Simulation summary

At the G0W0 from r2SCAN level, BaLi2S4Sn (space group I-42m) (start: r²SCAN) shows a smallest vertical quasi-particle gap at the G₀W₀ level with an r²SCAN reference of 4.33 eV and an Eg,dir − Eg (G0W0 on r2SCAN) of 0.00 eV. When it is measured, the band gap is 3.07 eV (tetragonal).
According to r2SCAN+rVV10, AlInSe2 (space group R3m) has a density of 4.61 g/cc, a formation energy with respect to competing phases of 116 meV/atom and an energy of cohesion of 3.67 eV per atom.
At the PBE level, HfCo2Si2 (space group I4/mmm) shows a heat of formation of -0.75 eV per atom.
According to MACE-MPA-0 (machine-learned potential), TaW3 (space group Pm-3m) (on the lattice of TaCo3) has a lowest zone-center optical phonon frequency (negative if imaginary) of 194.0 cm^-1.
At the HSE06 level, AgBiS2 (space group C2/m) shows a theoretical energy gap of 1.36 eV. In the lab, AgBiS2 (alloy, Fm-3m) shows a band gap of 0.98 eV (295 K, UV-Vis-NIR absorption).
At the r2SCAN+U+rVV10 level, CsNiCl3 (space group Pm-3m) shows a density of 4.17 g/cc and a formation energy with respect to competing phases of 75 meV/atom.
According to r2SCAN+rVV10, Pb2Bi2Te5 (space group P-3m1) has a theoretical energy gap of 0.85 eV.
According to r2SCAN, HoCd2Si2 (space group I4/mmm) has an atomic volume of 20.4 Å^3/atom.
According to r2SCAN, barium carbonate (space group R3m) has an average electron effective mass of 0.99 m₀.
According to PET-OMat-S (machine-learned potential), Fe5Ni2Pt3 (space group P4/mmm) (remark: without LO-TO splitting) has an ω_max(Γ) of 268 cm^-1.
According to r2SCAN+rVV10, Ca2MgN (space group R-3m) has a spectral width of the transparent region above the lowest plasmon frequency of 0.00 eV, a bandwidth of hyperbolic dispersion of 1.65 eV, a chroma of 16, a CIELAB lightness of 76, a CIELAB a* of 7 and a colour coordinate b* of 14.
According to r2SCAN, brownmillerite GaO5ScSr2 has an atomic volume of 14.2 Å^3/atom.